Within DFT-r2SCAN, the Hf-Co-Sn compound Hf₂Co₂Sn (Cmmm, no. 65) is found to have a logarithmic volume derivative of the magnetic moment of 2.86 and an incompressibility K of 117 GPa.
Within DFT-r2SCAN, potassium diuranate (P2₁/c, no. 14) is found to have a splitting of the top two valence bands of 0.09 eV.
Within r²SCAN+rVV10, cesium lead protactinium sulfide (CsPbPaS₄) (Imma, no. 74) is found to have a convex hull distance ΔE_hull of 103 meV per atom, a cohesive energy of 4.70 eV per atom, a density ρ of 5.25 g/cc and an E_form (SOC) of -1.380 eV per atom.
CdSbP (C2) (temperature: 600, bands: hse06, carriers: electrons, doping: 19) was studied in perturbation theory (r²SCAN), where its ε_∞ used in AMSET equals 15.7.
Within r²SCAN-L, CdScAu (P-62m) is found to have a calculated E_gap of 0.0 eV.
A F-for-O substitution (F_O) in Ge(TeO₃)₂ (P2₁/c, no. 14) (site 4e at 0.27 0.71 0.59) was studied in r²SCAN with HSE06 band edges, where its 0–0 transition energy for hole capture starting from charge state 0 equals 3.18 eV, its relaxation energy E_rel (hole capture, initial charge 0) equals 1.40 eV, its avg. phonon energy (h⁺ capture at q = 0) equals 45 meV, its S (Huang–Rhys, lower bound) for h⁺ capture at q = 0 equals 31.5, its classical activation energy for non-radiative capture of a hole by the defect with charge 0 equals 0.57 eV and its E_em (radiative h⁺ capture, initial charge 0) equals 1.78 eV.
As measured, NbGe2 (CrSi2 type, P6222) has a density of 8.2 g/cm³ (x-ray density). niobium digermanide (I4/mmm, no. 139) was studied in DFT-r2SCAN, where its G equals 124 GPa, its tensile modulus equals 292 GPa, its ν equals 0.18, its density ρ equals 8.11 g/cc, its incompressibility K equals 151 GPa and its universal anisotropy equals 0.69.
SrThI6 (R-3) was studied in DFT-r2SCAN (remark: doubtful), where its hole effective mass m_h* harmonically averaged over directions equals 2.265 m0.
the Zr-Mo-Pd compound Zr₂MoPd (P4/mmm, no. 123) was studied in DFT-r2SCAN, where its unscreened free-carrier plasma energy ħω_p equals 5.17 eV, its minimum Drude plasma frequency over polarization directions equals 4.81 eV, its lowest plasmon energy ħω_pl equals 11.55 eV, its absorptance averaged over the solar spectrum in the opaque limit equals 37 %, its T_vis of a 10 nm film equals 15 % and its width of the hyperbolic frequency range equals 0.00 eV.
PbSnSSe (R3m, no. 160) (at 1 GPa) was studied in DFT-PBEsol (remark: without LO-TO splitting), where its highest optical phonon frequency at Γ equals 229 cm^-1.
ordered Na₂AuSb₀.₅As₀.₅ (Amm2, no. 38) was studied in r²SCAN shifted to the HSE06 gap, where its n(0) equals 3.60, its high-frequency dielectric constant ε_∞ equals 12.9, its n at 589 nm equals 3.53, its optical birefringence (λ → ∞) equals 1.605, its Δn(589 nm) equals 2.187 and its direct absorption edge (α = 1 μm⁻¹) equals 1.03 eV.
the Sc-Ni-Pd compound Sc₅Ni₄Pd (P4/mmm, no. 123) was studied in DFT-r2SCAN, where its bare plasma frequency ω_pl equals 5.90 eV, its square root of the mean-square Fermi velocity equals 5.77 ×10⁵ m/s, its resistivity–mean free path product (ρλ) equals 8.37 ×10⁻¹⁶ Ω m², its minimum plasma energy ħω_p equals 5.49 eV, its plasma frequency along the direction where it is highest equals 6.09 eV and its resistivity × MFP along the best axis equals 7.87 ×10⁻¹⁶ Ω m².
hafnium lead nitride (Hf₃Pb₂N₂) (R3̄m, no. 166) was studied in DFT-r2SCAN, where its ΔE_f equals -1.1 eV per atom.
A Te-for-S substitution (Te_S) (next to 1 Sb) in a sheet of SbS₂ (1 in 20) was studied in DFT (LDA) (remark: doubtful: the cells may differ in a second way, such as a distortion that only some of them made, so their differences needn't come from the stated change), where its IP equals 5.1 eV.
terbium scandium selenide (TbScSe₂) (R3̄m, no. 166) was studied in DFT-r2SCAN, where its density ρ equals 6.77 g/cc, its energy above the convex hull of competing phases equals 27 meV per atom and its DOS(E_F) equals 0.50 per eV per atom.
When AlN (F-43m) is measured, the highest zone-centre phonon is 646 cm⁻¹ (film, infrared spectroscopic ellipsometry). Within DFT-PBEsol, B1 aluminium nitride (-2.4% biaxial strain in the (001) plane) (remark: without LO-TO splitting) is found to have a highest optical phonon frequency at Γ of 561 cm^-1.